Simulation summary

| crystal | symmetry | system | functional | remark | result | observed |
|---|---|---|---|---|---|---|
| C$_{14}$H$_{12}$BrF$_{3}$O$_{2}$ | P2$_{1}$ | - | HSE06 | - | computed band gap 5.02 eV | - |
| Rb$_{3}$Ni$_{2}$PaO$_{6}$ | C2/m | - | r2SCAN+U | - | computed band gap 3.28 eV | - |
| Ag3NbTe4 | P-43m | - | r2SCAN+rVV10 | - | average Bader volume per Ag atom 23.6 Å3; average Bader volume per Nb atom 17.0 Å3; average Bader volume per Te atom 41.6 Å3 | - |
| YSe$_{3}$ | C2 | - | r2SCAN+rVV10 | - | EFG V$_{zz}$ (Y) -2.44 ×10²¹ V/m²; asymmetry parameter η of the Y EFG tensor 0.67 | - |
| Co$_{3}$Zn$_{10}$ | Fmm2 | - | r2SCAN | - | volume magnetization μ$_{0M}$ 0.28 T; spin polarization of the density of states at the Fermi level -55 % | - |
| SnGeSi10 | Pmm2 | Al substituting for Si (site 7 of 10), 1 in 20 | r2SCAN | - | lattice parameter along the a axis 3.932 Å; b-axis length 3.918 Å; lattice constant c 16.86 Å; avg. dopant–NN distance (4 neighbors) 2.447 Å; relative change in volume per atom 1.080 % | - |
| Li3FeN2 | Ibam | at 300 K | r2SCAN | - | median free path ℓ of the phonons that carry heat 18 nm; v$_{median}$ of heat-carrying phonons 5.5 km s⁻¹; thermal-conductivity-weighted median phonon lifetime 3.4 ps | - |
| LaSn$_{3}$(110) on top of ferroelectric orthorhombic HfO$_{2}$(100) | - | - | r2SCAN+rVV10 | - | shortest distance across the interface 2.33 Å; interface dipole potential step ΔV -0.77 eV | - |
| Li2Ga | Cmcm | - | r2SCAN | - | worst-axis resistivity scaling figure of merit ρ$_{0}$ × λ 22.9 ×10⁻¹⁶ Ω m² | - |
| Cs$_{2}$Mo$_{3}$O$_{9}$(TeO$_{3}$) | P6$_{3}$ | - | r2SCAN + spin-orbit coupling | - | valence-band spin-splitting energy 0.00 meV; conduction band spin-splitting energy 11 meV; linear spin-splitting coefficient of the conduction band 0.06 eV Å | - |
| Cu$_{2}$CdTe$_{3}$O$_{8}$Cl$_{2}$ | P2/c | - | r2SCAN+rVV10 | - | E$_{hull}$ 7 meV atom⁻¹; cohesion energy 3.76 eV atom⁻¹; crystallographic density D$_{x}$ 5.20 g/cm³; SOC-corrected formation energy -1.090 eV atom⁻¹ | - |
| Ca$_{2}$Ga$_{2}$SiO$_{6}$(OH)$_{2}$ | I-42m | - | r2SCAN | - | largest component of the Pockels tensor 1.12 pm/V; maximum electro-optic figure of merit n³r 5.47 pm/V; highest n³r normalized by the relative permittivity in the field direction 0.72 pm/V | - |
| La$_{2}$Ni$_{4}$PdP$_{3}$ | P-4m2 | - | r2SCAN | - | D(E$_{F}$) 0.65 per eV per atom | - |
| CsSb$_{2}$F$_{7}$ | C2/c | - | r2SCAN | - | Fröhlich polaron constant α of conduction electrons 7.69; dimensionless Fröhlich hole–phonon coupling constant 10.0; average longitudinal optical (LO) phonon energy 32 meV | - |
| LiZrIrSn | F-43m | - | PET-OMat-S (machine-learned potential) | - | Hill-averaged shear modulus G$_{H}$ 71.64 GPa; modulus of elasticity (Hill average) 183.1 GPa; elastic modulus C$_{11}$ 199.4 GPa; elastic modulus C$_{12}$ 106.3 GPa; elastic modulus C$_{44}$ 95.67 GPa; Poisson's ratio from the Hill-averaged bulk and shear moduli 0.278 | - |
| Pb$_{2}$OClF | Cmme | at 300 K | r2SCAN | - | grain-interior phonon thermal conductivity parallel to a at 100 nm grain size 1.9 W/mK; single-grain lattice thermal conductivity κ$_{l}$ (b axis, 100 nm grain) 0.70 W/mK; intragrain lattice thermal conductivity along c for a grain size of 100 nm 1.2 W/mK | - |
| Sc$_{3}$InSe$_{6}$ | R3 | - | strained cells' stresses (r2SCAN) | - | longitudinal elastic modulus (AMSET input) 108 GPa | - |
| X1 phase YSO | - | $\mathrm{Al_{Si}}$ center | HSE06 | - | trap level E$_{t}$ − E$_{v}$ (−1/0) 1.13 eV; trap depth E$_{c}$ − E$_{t}$ (−1/0) 5.39 eV | - |
| CoSBr | Pmmn | - | HSE06 | - | computed single-layer band gap 1.28 eV | - |
| PbBi$_{2}$S$_{4}$ | R-3m | - | rev-vdW-DF2 | - | CBM effective mass 0.21 mₑ | - |
| strontium disulfide (SrS$_{2}$) | Immm | - | HSE06 | - | computed minimum direct band gap 2.784 eV | - |
| Zr$_{5}$CSb$_{3}$ | P6$_{3}$/mcm | - | r2SCAN | - | lattice vibrational free energy at 50 K 34 meV atom⁻¹; lattice vibrational free energy at 100 K 31 meV atom⁻¹; lattice vibrational free energy at 200 K 13 meV atom⁻¹; lattice vibrational free energy at 298 K -16 meV atom⁻¹; lattice vibrational free energy at 600 K -145 meV atom⁻¹; lattice vibrational free energy at 1000 K -376 meV atom⁻¹ | - |
| Au$_{2}$InScSe$_{3}$S | P1 | - | PET-MAD-S 1.6 (machine-learned potential) | - | min. optical phonon freq. at Γ (imag. as negative) 41.74 1/cm | - |
| SmGdV$_{2}$O$_{8}$ | I-4m2 | - | r2SCAN | - | volume per atom 13.9 A^3/atom | - |
| AgPdBr$_{5}$ | C2/c | - | r2SCAN+rVV10 | - | D(E$_{F}$) 0.37 per eV per atom | - |
| CoRuRh$_{2}$Ir$_{4}$ | P2/m | - | r2SCAN | - | computed fundamental gap including spin–orbit effects 0.00 eV | - |
| Sc$_{3}$MnAl$_{3}$Si$_{2}$ | P-62m | (10-10) face, 22.8 Å film | r2SCAN | not the ground state | surface energy 1.52 J/m2 | - |
| hexagonal potassium antimonide | - | - | PET-OMat-S (machine-learned potential) | - | volume per atom 44.2 A^3/atom | volume = 42.02 Å³/atom (diffraction) |
| C$_{7}$H$_{5}$MnNO$_{5}$ | P2$_{1}$/c | - | r2SCAN+rVV10 | - | ΔH$_{f}$ -0.68 eV atom⁻¹ | - |
| AlInAs$_{2}$(001) [zincblende (100)] on top of PbS(100) | - | - | r2SCAN+rVV10 | - | work of separation per unit area 0.763 J/m2; shortest distance across the interface 2.77 Å; interface dipole potential step ΔV 0.480 eV | - |
| K$_{2}$AuAsS$_{4}$ | P2$_{1}$/m | - | r2SCAN+rVV10 | - | E$_{hull}$ 0.0 meV atom⁻¹; cohesion energy 3.38 eV atom⁻¹; crystallographic density D$_{x}$ 3.79 g/cm³; SOC-corrected formation energy -0.749 eV atom⁻¹ | - |
| CdInPuBr6 | P-31c | - | r2SCAN+rVV10 | - | conduction-band effective mass parallel to the ab plane 45 mₑ | - |